We ran r2SCAN+rVV10 on CsYTiS4 [P2_1/m] and found that its hole effective mass along b is 0.55 m0, its effective hole mass along a direction 7° from the a axis is 4.5 m0 and its hole effective mass mh* at 7° from the (001) normal is 23 m0.
We ran DD-RSH-CAM on a vacancy on the C sublattice in 4H-silicon carbide (site 2a at 0 0 0.19) (remark: further charges may be stable) and found that its trap level Et − Ev (2+/+) is 1.81 eV, its trap depth Ec − Et (2+/+) is 1.54 eV, its trap level Et − Ev (+/0) is 1.94 eV, its trap depth Ec − Et (+/0) is 1.41 eV, its trap level Et − Ev (0/2-) is 2.91 eV and its trap depth Ec − Et (0/2-) is 0.45 eV.
We ran DFT (r2SCAN) on Sr3(BO3)P [P6_3/mmc] (at 300 K) and found that its median mean free path of heat-carrying phonons is 41 nm, its median speed of heat-carrying phonons is 2.8 km s⁻¹ and its median τ of heat-carrying phonons is 9.8 ps.
When ZnMnInS4 [Imma] is calculated with DFT (r2SCAN), the logarithmic volume derivative of the magnetic moment is 0.41 and the bulk modulus B is 79.7 GPa.
We ran DFT (PBEsol) on substitutional Sb on the Te site (next to 4 Cd) in MgCd5S4Te2 [P3m1] (1 in 8) and found that its ΔE_sub is 1.21 eV.
When WSi2(110) (I4/mmm)/Ga2Se3(010) (Cc) is calculated with r2SCAN+rVV10 with HSE06 band edges (remark: this method failed a lab check: a barrier's change between two metals on one substrate), the n-type barrier height is 0.93 eV and the p-type barrier height is 1.12 eV.
When substitutional Pt on the Ir site (11-fold site) in Zr2Ir3In2 [R-3m] (8.33% Pt) is calculated with hybrid DFT (HSE06), the mean density of states in a window of roughly ±0.4 eV centred on EF is 0.212 states/eV per atom.
When Ca3SnSe4 [Pm-3m] is calculated with DFT (r2SCAN), the density is 4.340 g/cm3, the ⟨dNN⟩ is 2.983 Å, the lattice parameter along the a axis is 5.966 Å, the Sn–neighbour distance averaged over the 6 closest atoms is 2.983 Å and the Ca–neighbour distance averaged over the 6 closest atoms is 2.983 Å.
When Ga4B2N4AsP [Cm] is calculated with PET-OMat-S (machine-learned potential), the average volume per atom is 12.2 A^3/atom.
When Ni(N2H4)3(NO3)2 [P-3c1] is calculated with r2SCAN+rVV10, the conduction-band effective mass is 8.00 m0.
We ran r2SCAN+rVV10 on LiYI4 [C2/m] and found that its effective hole mass along a direction 9° from the a axis is 0.65 m0, its hole effective mass mh* at 9° from the (001) normal is 3.4 m0 and its hole effective mass along b is 5.4 m0.
In experiments on unstrained InSb (F-43m), the volume is 34.12 Å³/atom (diffraction). We ran DFT (PBEsol) on indium antimonide-IV [Cmcm] (-1.2% uniaxial strain along [100]) and found that its average volume per atom is 26.8 A^3/atom.
When CaSc2In9 [P4/mmm] is calculated with DFT (LDA), the mean density of states in a window of roughly ±0.4 eV centred on EF is 0.493 states/eV per atom.
When Ca3Sn2S7 [Ima2] is calculated with r2SCAN+rVV10, the NN Sn–S separation is 2.34 Å and the NN Ca–S separation is 2.76 Å.
We ran r2SCAN+rVV10 on In2Ge2O7(110) (C2/m) covered by AgLaOS(001) (P4/nmm) and found that its ideal work of separation (W_sep) is 0.994 J/m², its shortest film–substrate distance is 2.30 Å and its interface dipole potential is -1.00 eV.
When Na6WN4 [P63mc] is calculated with hybrid DFT (HSE06), the calculated smallest direct band-gap energy Eg,dir is 2.68 eV, the bandgap calculated with spin–orbit coupling (SOC) is 2.68 eV and the calculated smallest direct gap including spin–orbit coupling (SOC) is 2.68 eV.
When orpiment (arsenic trisulfide) (at 600 K) is calculated with r2SCAN+rVV10, the grain-interior phonon thermal conductivity parallel to a at 100 nm grain size is 1.2 W/m-K, the κL ∥ b (within one 100 nm grain) is 0.42 W/m-K and the intragranular κ_lat along the c axis (grain size 100 nm) is 2.5 W/m-K.
We ran r2SCAN+rVV10 on AsSe2 [C2] and found that its vibrational Helmholtz free energy at 50 K is 25 meV atom⁻¹, its vibrational Helmholtz free energy at 100 K is 19 meV atom⁻¹, its vibrational Helmholtz free energy at 200 K is -7 meV atom⁻¹, its vibrational Helmholtz free energy at 298 K is -43 meV atom⁻¹, its vibrational Helmholtz free energy at 600 K is -198 meV atom⁻¹ and its vibrational Helmholtz free energy at 1000 K is -463 meV atom⁻¹.
We ran r2SCAN+rVV10 with HSE06 band edges on an Ag-on-Ta antisite in Ag3TaS4 [P-43m] (in the growth that favours it most) (remark: further charges may be stable) and found that its formation energy at the VBM for charge state +1 is 3.02 eV, its formation energy at the VBM for charge state 0 is 3.21 eV, its formation energy at the VBM for charge state -1 is 4.04 eV, its formation energy at the VBM for charge state -2 is 5.99 eV, its formation energy at the VBM for charge state -3 is 8.31 eV and its formation energy at the VBM for charge state -4 is 11.75 eV.
When D022 titanium trialuminide [I4/mmm] is calculated with DFT (r2SCAN), the ε1 at 633 nm is 17 and the ε2 at 633 nm is 21.
We ran DFT (PBEsol) on CaY4Se7 [Cm] and found that its lowest ω_opt(Γ) (< 0 if imaginary) is 43.22 1/cm.
We ran DFT (r2SCAN) on SrCuMn2Se4 [Cmcm] and found that its avg. Bader vol. (Sr) is 18.8 Å³, its avg. Bader vol. (Cu) is 13.1 Å³, its avg. Bader vol. (Mn) is 12.5 Å³ and its avg. Bader vol. (Se) is 29.4 Å³.
We ran DFT (r2SCAN) on Ir2Cu [P-3m1] and found that its L* (CIELAB colour) is 87, its CIE a* is 2, its CIELAB yellow-blue coordinate b* is 2 and its CIELAB chroma C* is 2.
When Fe2Sn [P-3m1] is calculated with DFT (r2SCAN), the magnetic moment per atom is 1.61 μB/atom.